{"formula": "L10 TiGa", "xc": "MACE-MPA-0 (machine-learned potential)", "cell volume per atom [Å^3/atom]": 15.7}
{"formula": "BaCrO4 (barium chromate(VI))", "sg": "#121", "observed": "BaCrO4 (Pnma): volume 15.38 Å³/atom (diffraction)", "xc": "r2SCAN+rVV10", "cell volume per atom [Å^3/atom]": 17.1}
{"formula": "Hg", "sg": "Pm-3n", "observed": "Hg (P21/c): volume 45.13 Å³/atom (diffraction)", "xc": "DFT-PBE", "cell volume per atom [Å^3/atom]": 31.6}
{"formula": "Sr3YCu3O8", "sg": "#107", "xc": "DFT (r2SCAN)", "cell volume per atom [Å^3/atom]": 13.0}
{"formula": "HfZrCAs", "sg": "#123", "xc": "DFT-PBEsol", "cell volume per atom [Å^3/atom]": 16.1}
{"formula": "rock-salt titanium(IV) carbide", "sg": "#225", "observed": "volume 10.13 Å³/atom (diffraction)", "xc": "RPBE", "cell volume per atom [Å^3/atom]": 10.4}
{"formula": "half-Heusler lithium zinc phosphide", "case": "uniaxial [001] strain of -0.5%", "observed": "unstrained LiZnP (F-43m): volume 16.08 Å³/atom (diffraction)", "xc": "rev-vdW-DF2", "cell volume per atom [Å^3/atom]": 15.7}
{"formula": "Pb2O3", "sg": "P21/c", "observed": "volume 15.28 Å³/atom (diffraction)", "xc": "DFT (r2SCAN)", "cell volume per atom [Å^3/atom]": 15.6}
{"formula": "BeF2 (beryllium difluoride)", "sg": "#82", "observed": "BeF2 (P6222): volume 12.43 Å³/atom (diffraction)", "xc": "DFT (r2SCAN)", "cell volume per atom [Å^3/atom]": 18.5}
{"formula": "Cd4Te3Se", "sg": "P63mc", "xc": "bond-order (force field)", "cell volume per atom [Å^3/atom]": 32.3}
{"formula": "CmTlPb2Po4", "sg": "#139", "xc": "DFT (r2SCAN)", "cell volume per atom [Å^3/atom]": 37.2}
{"formula": "LiMgP", "sg": "#129", "xc": "LAK", "cell volume per atom [Å^3/atom]": 18.9}
{"formula": "VZrTi2N2", "sg": "#38", "xc": "DFT-PBEsol", "cell volume per atom [Å^3/atom]": 12.5}
{"formula": "Sc2Al2CO4", "sg": "R3m", "xc": "r2SCAN+rVV10", "cell volume per atom [Å^3/atom]": 10.8}
{"formula": "RbCuRu2O6", "sg": "#2", "xc": "r2SCAN+rVV10", "cell volume per atom [Å^3/atom]": 14.8}
{"formula": "antifluorite dipotassium sulfide", "observed": "volume 33.65 Å³/atom (diffraction)", "xc": "DFT (LDA)", "cell volume per atom [Å^3/atom]": 31.1}
{"formula": "UPt2", "sg": "Cmcm", "observed": "volume 18.61 Å³/atom (diffraction)", "xc": "DFT (r2SCAN)", "cell volume per atom [Å^3/atom]": 19.7}
{"formula": "Na3PaF8 (sodium octafluoroprotactinate)", "sg": "#139", "observed": "volume 13.79 Å³/atom (diffraction)", "xc": "DFT (r2SCAN)", "cell volume per atom [Å^3/atom]": 13.2}
{"formula": "GaB2P3", "sg": "#156", "xc": "DFT-PBE", "cell volume per atom [Å^3/atom]": 14.7}
{"formula": "CdO (cadmium monoxide)", "sg": "#225", "observed": "volume 12.94 Å³/atom (diffraction)", "xc": "SCAN", "cell volume per atom [Å^3/atom]": 13.0}
{"formula": "ordered Sc0.5Ga0.5N", "sg": "#156", "xc": "RPBE", "cell volume per atom [Å^3/atom]": 13.6}
{"formula": "zinc-blende ZnSe", "sg": "F-43m", "observed": "volume 22.76 Å³/atom (diffraction)", "xc": "DFT-PBE", "cell volume per atom [Å^3/atom]": 23.7}
{"formula": "UB2O6 (uranyl metaborate)", "sg": "#42", "observed": "UB2O6 (C2): volume 12.88 Å³/atom (296 K, diffraction)", "xc": "r2SCAN+rVV10", "cell volume per atom [Å^3/atom]": 16.5}
{"formula": "NaSbF6 (sodium antimony hexafluoride)", "sg": "#225", "case": "at p = 1.5 GPa", "observed": "NaSbF6 (Fm-3m) at ambient pressure: volume 17.13 Å³/atom (diffraction)", "xc": "DFT (r2SCAN)", "cell volume per atom [Å^3/atom]": 16.9}
{"formula": "Si2GeO6", "sg": "#5", "xc": "rigid-ion Morse (force field)", "cell volume per atom [Å^3/atom]": 13.7}
{"formula": "Hf2S3", "sg": "#12", "xc": "DFT (r2SCAN)", "cell volume per atom [Å^3/atom]": 19.8}
{"formula": "NbMoO4", "sg": "#109", "xc": "DFT (r2SCAN)", "cell volume per atom [Å^3/atom]": 11.4}
{"formula": "half-Heusler HfPdSn", "observed": "volume 20.83 Å³/atom (diffraction)", "xc": "DFT-PBE", "cell volume per atom [Å^3/atom]": 21.5}
{"formula": "fluorite-type platinum dialuminide", "case": "at p = 3 GPa", "observed": "PtAl2 (Fm-3m) at ambient pressure: volume 17.20 Å³/atom (diffraction)", "xc": "DFT-PBEsol", "cell volume per atom [Å^3/atom]": 16.7}
{"formula": "LaIrSe3", "sg": "#62", "xc": "r2SCAN+rVV10", "cell volume per atom [Å^3/atom]": 22.1}
{"formula": "CsRuO3", "sg": "#187", "xc": "r2SCAN+rVV10", "cell volume per atom [Å^3/atom]": 17.4}
{"formula": "rock-salt HfN", "sg": "Fm-3m", "observed": "volume 11.53 Å³/atom (diffraction)", "xc": "AM05", "cell volume per atom [Å^3/atom]": 11.4}